DFT results

Formula  Symmetry  System  Method  Remark  Result  expt.
BaIn₄Sn₃  P4/mmm  -  r²SCAN  -  modulus of rigidity 12.7 GPa; E-modulus 34.5 GPa; negative ratio of transverse to axial strain 0.36; density 6.40 g/cm^3; modulus of hydrostatic compression 40.2 GPa; A^U 1.5  -
YAuSi₂  Cmcm  -  r²SCAN  -  formation energy per atom -0.59 eV/atom  -
ZnCrPa2O8  C2/m  -  HSE  -  computed smallest direct gap 2.36 eV; computed SOC-corrected band gap 2.22 eV  -
CrB2 on 6H-SiC(000-1)  -  -  r²SCAN  -  interfacial energy γ 1.65 J m⁻²  -
P3BrCl14  I4/m  -  r2SCAN+rVV10 shifted to the HSE06 gap  -  long-wavelength limit of the optical refractive index n∞ 1.94; ε∞ 3.77; optical constant n at 589 nm 2.04; optical birefringence (λ → ∞) 0.011; birefringence (λ = 589 nm) 0.028; Abbe number Vd 8.8  -
CsRb₂CaCl₅  Immm  -  r2SCAN+rVV10  -  electron effective mass m* 0.49 mₑ  -
ScMg5Pd4  P4/mmm  -  r²SCAN  -  slope of ln(magnetic moment) vs. ln(volume) 0.54; modulus of hydrostatic compression 82.4 GPa  -
AuRh7  Fm-3m  +1.2% uniaxial strain along [110]  HSE  -  electronic DOS in a window of about ±0.2 eV centered on the Fermi energy 1.075 states/eV per atom; E_strained − E_unstrained 1.784 meV/atom; σ (uniaxial, tension positive) 3.353 GPa  -
LiYbAlF₆  P-31c  -  r²SCAN  -  slope of Eg versus pressure 14.8 meV/GPa; computed volumetric deformation potential of the energy gap -1.10 eV; computed dE_g^dir/d ln V -1.14 eV; modulus of hydrostatic compression 74.2 GPa  -
NiC₂N₂S₂  C2/m  -  optB88-vdW  -  cell volume per atom 15.6 A^3/atom  volume 15.96 Å³/atom (2 K, diffraction)
Mg₄IrGe  C2/c  -  r²SCAN  -  average Bader charge of Mg 1.50 e; average Bader charge of Ir -3.12 e; average Bader charge of Ge -2.88 e  -
Te₂O₅ (tellurium pentoxide)  P2₁  -  r²SCAN  -  largest linear electro-optic coefficient 7.44 pm/V; maximum n³r 71.7 pm/V; max. EO figure of merit n³r/εr (εr parallel to the field) 4.36 pm/V  -
Sn₂Si₃C₃  Pm  -0.5% biaxial strain in the (100) plane  PET-MAD-S 1.6 (machine-learned potential)  -  cell volume per atom 15.6 A^3/atom  -
m-zirconium(IV) oxide  -  interstitial F next to interstitial F  HSE  the host may rearrange around F_i–F_i(0)  metastable acceptor level (-/0) above Ev 2.90 eV; metastable acceptor level (-/0) below Ec 2.31 eV  -
Mg₄ZnCdS₆  C2/m  at 15 GPa  PBEsol+D3(BJ)  -  computed lowest direct bandgap 1.704 eV  -
Ba₂CaUO₆  C2/m  -  r²SCAN  -  E above hull 0.0 meV/atom; cohesive energy 6.26 eV/atom; density 6.58 g/cm^3; formation enthalpy with spin-orbit coupling -3.422 eV/atom  Ba2CaUO6 (perovskite type): formation enthalpy -3295.8 kJ/mol (298.15 K, solution calorimetry)